DFT results

Within PET-OMAD-S (machine-learned potential), half-Heusler MgPtSb is found to have a lowest optical phonon frequency at Γ (imaginary shown as negative) of 137.2 1/cm, an average linear thermal expansion coefficient at 300 K of 13.18 ppm/K, a Grüneisen γ(300 K) of 1.970, a constant-pressure heat capacity (Cp) at 300 K of 72.72 J/(mol K) and an entropy at 298.15 K of 110.16 J/(mol K).
ScCu$_2$Si$_2$ in I4/mmm was studied in PET-OMAD-S (machine-learned potential), where its lowest optical phonon frequency at Γ (imaginary shown as negative) equals 128.9 1/cm, its average linear thermal expansion coefficient at 300 K equals 11.80 ppm/K, its Grüneisen γ(300 K) equals 1.671, its constant-pressure heat capacity (Cp) at 300 K equals 112.75 J/(mol K) and its entropy at 298.15 K equals 134.85 J/(mol K).
D022 titanium trialuminide (TiAl3) in I4/mmm (pressurized to 3 GPa) was studied in PET-OMAD-S (machine-learned potential), where its lowest optical phonon frequency at Γ (imaginary shown as negative) equals 210.7 1/cm, its average linear thermal expansion coefficient at 300 K equals 10.32 ppm/K, its in-plane (⊥ c) coefficient of linear thermal expansion at 300 K equals 9.524 ppm/K, its α$_c$ at 300 K equals 11.92 ppm/K, its Grüneisen γ(300 K) equals 1.479 and its constant-pressure heat capacity (Cp) at 300 K equals 88.36 J/(mol K). When TiAl3 (I4/mmm) at ambient pressure is measured, the linear thermal expansion coefficient is 13.5 10⁻⁶/K. When TiAl3 (I4/mmm) at ambient pressure is measured, the linear thermal expansion coefficient is 10.65 10⁻⁶/K (293 to 1143 K) and the heat capacity is 98.38 J/(mol K) (298 K).
Within PET-OMAD-S (machine-learned potential), KLaO2 in R-3m is found to have a lowest optical phonon frequency at Γ (imaginary shown as negative) of 106.4 1/cm, an average linear thermal expansion coefficient at 300 K of 12.39 ppm/K, an in-plane (⊥ c) coefficient of linear thermal expansion at 300 K of 13.97 ppm/K, an α$_c$ at 300 K of 9.233 ppm/K, a Grüneisen γ(300 K) of 1.717 and a constant-pressure heat capacity (Cp) at 300 K of 93.00 J/(mol K).
wurtzite BeO in P63mc was studied in DFT-PBEsol, where its lowest optical phonon frequency at Γ (imaginary shown as negative) equals 323.7 1/cm, its average linear thermal expansion coefficient at 300 K equals 4.341 ppm/K, its in-plane (⊥ c) coefficient of linear thermal expansion at 300 K equals 4.518 ppm/K, its α$_c$ at 300 K equals 3.987 ppm/K, its Grüneisen γ(300 K) equals 0.910 and its constant-pressure heat capacity (Cp) at 300 K equals 25.88 J/(mol K). In the lab, it shows a linear thermal expansion coefficient of 8 10⁻⁶/K (zincite (ZnO) type, 298 to 573 K), a linear thermal expansion coefficient of 7.8 10⁻⁶/K (in the basal plane, 301 to 747 K), a linear thermal expansion coefficient of 8.9 10⁻⁶/K (along c, 301 to 1405 K), a Grüneisen parameter of 1.27 and a heat capacity of 25 J/(mol K) (293 K).
Within DFT-PBEsol, wurtzite InP in P63mc is found to have a lowest optical phonon frequency at Γ (imaginary shown as negative) of 52.01 1/cm, an average linear thermal expansion coefficient at 300 K of 4.217 ppm/K, an in-plane (⊥ c) coefficient of linear thermal expansion at 300 K of 4.124 ppm/K, an α$_c$ at 300 K of 4.405 ppm/K, a Grüneisen γ(300 K) of 0.568 and a constant-pressure heat capacity (Cp) at 300 K of 45.32 J/(mol K). As measured, InP (F-43m) has a linear thermal expansion coefficient of 4.5 10⁻⁶/K (300 K), a linear thermal expansion coefficient of 4.6 10⁻⁶/K (300 K) and a Grüneisen parameter of 0.6 (high-temperature value, thermal expansion). As measured, InP (sphalerite, F-43m) has a heat capacity of 45.4 J/(mol K) (298.2 K). As measured, InP (zinc blende, F-43m) has a linear thermal expansion coefficient of 4.55 10⁻⁶/K (300 K).
Within PET-OMAD-S (machine-learned potential), MoAl$_5$ in P6$_3$22 is found to have a lowest optical phonon frequency at Γ (imaginary shown as negative) of 143.8 1/cm, an average linear thermal expansion coefficient at 300 K of 10.49 ppm/K, an in-plane (⊥ c) coefficient of linear thermal expansion at 300 K of 10.61 ppm/K, an α$_c$ at 300 K of 10.24 ppm/K, a Grüneisen γ(300 K) of 1.649 and a constant-pressure heat capacity (Cp) at 300 K of 133.98 J/(mol K).
Within DFT-PBEsol, TlBiS$_2$ (thallium bismuth disulfide) in R$\bar{3}$m is found to have a lowest optical phonon frequency at Γ (imaginary shown as negative) of 42.86 1/cm, an average linear thermal expansion coefficient at 300 K of 19.40 ppm/K, a Grüneisen γ(300 K) of 1.809, a constant-pressure heat capacity (Cp) at 300 K of 99.36 J/(mol K) and an entropy at 298.15 K of 179.08 J/(mol K).